Laboratory data

| composition | volume of the unit cell [Å³], measured |
|---|---|
| CaFFeAs (tetragonal, P4/nmm, Z = 2) | 129 |
| LiFeAs (tetragonal, P4/nmm, Z = 2) | 90 |
| MnBi2Te4 (R-3m, hexagonal axes, 21 atoms per cell, diffraction) | 665 |
| PuOBr (PbFCl type, P4/nmm, 6 atoms per cell) | 122 |
| CoIn2S4 (alloy, Fd-3m, 56 atoms per cell) | 1180 |
| KPO3 (Pnma, Z = 4, diffraction) | 342 |
| Mn2O3 (cubic bixbyite, Ia-3, 80 atoms per cell, 314 K) | 834 |
| In2HgSe4 (I-4, Z = 2, diffraction) | 392 |